Simulation summary

Within r²SCAN, Ni2Co [#139] is found to have a volume of 11 Å³ per atom. La3Tc2O10 [C2/m] was studied in r²SCAN, where its volume equals 13 Å³ per atom. Ir2Mg3Ca2 [#12] was studied in r²SCAN, where its volume equals 22 Å³ per atom. AlGa4N4Sb [#160] was studied in r²SCAN, where its volume equals 14 Å³ per atom. Within r²SCAN, AlB2-type scandium diboride ((0001) in-plane biaxial strain of -0.8%) is found to have a volume of 10 Å³ per atom. Experimentally, unstrained ScB2 (P6/mmm) has a volume of 10.08 Å³/atom (diffraction). Within rSCAN, HgRb2GeSe4 [#121] is found to have a volume of 30 Å³ per atom. HfCoGe [P4/nmm] was studied in MACE-MPA-0 (machine-learned potential), where its volume equals 16 Å³ per atom. Within r²SCAN, AlFe5 [#65] is found to have a volume of 12 Å³ per atom. Zn2Ni9Mn [#123] was studied in r²SCAN, where its volume equals 11 Å³ per atom. Within r²SCAN, Ni2P [P-62m] is found to have a volume of 11 Å³ per atom. In the lab, it shows a volume of 11.17 Å³/atom (diffraction). AlGaIn4P2As4 [#1] was studied in LDA, where its volume equals 25 Å³ per atom. Within r²SCAN, Tm2Te4O11 [#15] is found to have a volume of 14 Å³ per atom. Experiment gives it a volume of 14.14 Å³/atom (diffraction). Within r²SCAN+U, SrNiP2O8 [#12] is found to have a volume of 12 Å³ per atom. Hg3CsF9 [#191] was studied in r²SCAN, where its volume equals 19 Å³ per atom. Mn3Rh [Pm-3m] (+0.75% biaxial strain in the (001) plane) was studied in HSE (remark: doubtful: the cell isn't fully relaxed), where its volume equals 13 Å³ per atom. Within r²SCAN, GaCo2Y2 [#71] is found to have a volume of 19 Å³ per atom. Within r²SCAN, Zr2N [#136] is found to have a volume of 16 Å³ per atom. Gd3O4Cl [#63] was studied in r²SCAN, where its volume equals 18 Å³ per atom. Within PET-OMat-S (machine-learned potential), YPd2Sn2 [P4/nmm] is found to have a volume of 22 Å³ per atom. Within r²SCAN, Li2MnTi2S6 [C2/m] is found to have a volume of 18 Å³ per atom. InMnTiHf [#99] was studied in r²SCAN, where its volume equals 18 Å³ per atom. Within HSE, Cd4AsSe2I [#39] is found to have a volume of 31 Å³ per atom. The random-alloy phase of CdMgTe (Cd content 88.6%) [#216] was studied in r²SCAN+rVV10, where its volume equals 34 Å³ per atom. C4H8N10O8 [#2] was studied in r²SCAN+D3(BJ), where its volume equals 9 Å³ per atom. In the lab, it shows a volume of 9.79 Å³/atom (296 K, diffraction). Within r²SCAN, Sr2S3 [#2] is found to have a volume of 26 Å³ per atom. Pt4Pd4Mg [#139] was studied in r²SCAN, where its volume equals 15 Å³ per atom. Within HSE, AlLaS3 [#167] (+1.5% [1-100] uniaxial strain) is found to have a volume of 20 Å³ per atom. Mg2V2O7 (magnesium pyrovanadate) [#12] was studied in r²SCAN, where its volume equals 12 Å³ per atom. Measurements on Mg2V2O7 (P-1) find a volume of 12.13 Å³/atom (diffraction). Within r²SCAN, Ga3Y8Se4S [#166] is found to have a volume of 24 Å³ per atom. VFe4AlSi2 [R3m] (-2.4% uniaxial strain along [0001]) was studied in GGA-PBEsol, where its volume equals 11 Å³ per atom. PaLiN2 [#141] was studied in r²SCAN, where its volume equals 14 Å³ per atom. Zr4C2O [#12] was studied in r²SCAN+rVV10, where its volume equals 14 Å³ per atom.